DFT results

Measurements on unstrained CdTe (F-43m) find a highest zone-centre phonon of 141 cm⁻¹ (Raman scattering). zinc-blende CdTe (F-43m) (+3% biaxial strain in the (001) plane) was studied in PBEsol (remark: without LO-TO splitting), where its highest zone-center phonon frequency equals 138 cm-1.
AlB2-type VB$_{2}$ (P6/mmm, #191) was studied in r2SCAN (remark: without LO-TO splitting), where its highest zone-center phonon frequency equals 936 cm-1.
Within PBEsol, TiAl (I4$_{1}$/amd, #141) (remark: without LO-TO splitting) is found to have a highest zone-center phonon frequency of 348 cm-1.
Within PBEsol, L12 YPt$_{3}$ (Pm-3m, #221) (remark: without LO-TO splitting) is found to have a highest zone-center phonon frequency of 204 cm-1.
WAlB MAB phase was studied in PET-OMAD-S (machine-learned potential) (remark: without LO-TO splitting), where its highest zone-center phonon frequency equals 743 cm-1.
hexagonal close-packed Lu ([0001] axis strained uniaxially by +2%) was studied in PET-OMAD-S (machine-learned potential) (remark: without LO-TO splitting), where its highest zone-center phonon frequency equals 104 cm-1.
Within PET-OMat-S (machine-learned potential), WNb (Pm-3m, #221) (remark: without LO-TO splitting) is found to have a highest zone-center phonon frequency of 229 cm-1.
Within PET-OMAD-S (machine-learned potential), Ru$_{2}$Al$_{3}$ (I4/mmm, #139) (remark: without LO-TO splitting) is found to have a highest zone-center phonon frequency of 391 cm-1.